With PBEsol, harmonic, at constant volume, we obtain for cubic LiRaF3 [Pm-3m] a vibrational heat capacity at 298 K from PBEsol harmonic phonon calculations of 111.5 J/(mol K).
Calculations on LiAlGe [F-43m] with PET-OMAD-S (machine-learned potential) yield a frequency of the lowest Γ-point optical mode (negative values denote imaginary frequencies) of 288.6 cm-1, a mean coefficient of linear thermal expansion at T = 300 K of 13.22 ×10⁻⁶ K⁻¹, a mean Gruneisen parameter ⟨γ⟩ (300 K) of 1.126, an isobaric heat capacity Cp at T = 300 K of 66.90 J/(mol K) and a standard entropy at 298.15 K of 75.39 J/(mol K).
With PET-OMAD-S (machine-learned potential), we obtain for anti-CdI2-type tantalum hemicarbide (Ta2C) (at 9 GPa) a standard entropy at 298.15 K of 71.01 J/(mol K). When Ta2C (α, hexagonal, P-3m1) at ambient pressure is measured, the standard entropy is 81.6 J/(mol K) (298 K).
With PBEsol, we obtain for KNaTe [P4/nmm] a frequency of the lowest Γ-point optical mode (negative values denote imaginary frequencies) of 58.78 cm-1, a mean coefficient of linear thermal expansion at T = 300 K of 31.61 ×10⁻⁶ K⁻¹, a linear thermal expansion coefficient perpendicular to the c axis at 300 K of 39.42 ×10⁻⁶ K⁻¹, a mean Gruneisen parameter ⟨γ⟩ (300 K) of 1.450, an isobaric heat capacity Cp at T = 300 K of 75.99 J/(mol K) and a standard entropy at 298.15 K of 133.77 J/(mol K).
With PET-OMAD-S (machine-learned potential), we obtain for wurtzite lithium iodide (LiI) a frequency of the lowest Γ-point optical mode (negative values denote imaginary frequencies) of 26.39 cm-1, a mean coefficient of linear thermal expansion at T = 300 K of 39.54 ×10⁻⁶ K⁻¹, a linear thermal expansion coefficient perpendicular to the c axis at 300 K of 41.12 ×10⁻⁶ K⁻¹, an αc at 300 K of 36.38 ×10⁻⁶ K⁻¹, a mean Gruneisen parameter ⟨γ⟩ (300 K) of 1.424 and an isobaric heat capacity Cp at T = 300 K of 48.80 J/(mol K). As measured, LiI (Fm-3m) has a linear thermal expansion coefficient of 59.4 10⁻⁶/K (300 K), a linear thermal expansion coefficient of 58 10⁻⁶/K (273 K) and a heat capacity of 50.02 J/(mol K) (298 K). As measured, LiI (NaCl structure, Fm-3m) has a Grüneisen parameter of 2.19 (from thermal data). As measured, LiI (rocksalt, Fm-3m) has a linear thermal expansion coefficient of 56 10⁻⁶/K.
With a learned potential, harmonic, on a structure that the potential relaxed and DFT didn't, we obtain for orthorhombic HfIrGe [Pnma] (element: Ge) a first phononic band gap edge ratio from a machine-learned interatomic potential (upper/lower, 1 when there is no gap) of 1.28, a ZPE (MLIP) of 28.3 meV/atom, a vibrational entropy at 298 K by a learned potential of 108.0 J/(mol K), an average vibrational frequency of Ge from a machine-learning potential of 219 cm-1 and a MLIP-predicted per-axis RMS thermal displacement of Ge atoms at 298 K of 0.065 angstrom.
With PET-OMAD, quasi-harmonic to first order, at constant pressure (on a structure that the potential relaxed and DFT didn't), we obtain for trigonal NaLi2YP2 [P-3m1] a Cp at 300 K (MLIP) of 136.8 J/(mol K).
With PBEsol, we obtain for Pd (palladium) a mean coefficient of linear thermal expansion at T = 300 K of 10.27 ×10⁻⁶ K⁻¹, a mean Gruneisen parameter ⟨γ⟩ (300 K) of 2.233, an isobaric heat capacity Cp at T = 300 K of 25.59 J/(mol K) and a standard entropy at 298.15 K of 35.71 J/(mol K). Measurements on Pd (Fm-3m) find a linear thermal expansion coefficient of 11.6 10⁻⁶/K (fcc), a Grüneisen parameter of 2.23 (derived from expansion, compressibility and heat capacity), a heat capacity of 26 J/(mol K) (300 K) and a standard entropy of 9.06 cal/(mol K) (fcc).
With PBEsol, we obtain for cubic LiH (lithium hydride) [Fm-3m] (remark: doubtful) a mean coefficient of linear thermal expansion at T = 300 K of 27.61 ×10⁻⁶ K⁻¹, a mean Gruneisen parameter ⟨γ⟩ (300 K) of 1.086, an isobaric heat capacity Cp at T = 300 K of 27.58 J/(mol K) and a standard entropy at 298.15 K of 18.260 J/(mol K). Measurements on it find a linear thermal expansion coefficient of 35.2 10⁻⁶/K (NaCl type, 293 K, true coefficient, dilatometry), a heat capacity of 27.9 J/(mol K) (298.15 K) and a standard entropy of 20.01 J/(mol K) (298 K).
With PET-OMAD-S (machine-learned potential), we obtain for PbFCl-type SrFCl a frequency of the lowest Γ-point optical mode (negative values denote imaginary frequencies) of 104.5 cm-1, a mean coefficient of linear thermal expansion at T = 300 K of 20.05 ×10⁻⁶ K⁻¹, a linear thermal expansion coefficient perpendicular to the c axis at 300 K of 31.41 ×10⁻⁶ K⁻¹, an αc at 300 K of -2.662 ×10⁻⁶ K⁻¹, a mean Gruneisen parameter ⟨γ⟩ (300 K) of 1.581 and an isobaric heat capacity Cp at T = 300 K of 71.91 J/(mol K).
With PBEsol, we obtain for rhombohedral germanium telluride (GeTe) (at 3 GPa) a standard entropy at 298.15 K of 85.64 J/(mol K). Experimentally, GeTe (R3m) at ambient pressure has a standard entropy of 89.956 J/(mol K) (298 K).
Calculations on rhombohedral Ti2Be17 [R-3m] with PET-MAD, by thermodynamic integration yield a melting temperature from a universal interatomic potential of 2040 K, a latent heat of fusion (universal MLIP) of 511 kJ/mol and a relative volume change upon melting from a universal machine-learning interatomic potential of 7.0 %. When it is measured, the melting point is 1905 K (rhombohedral).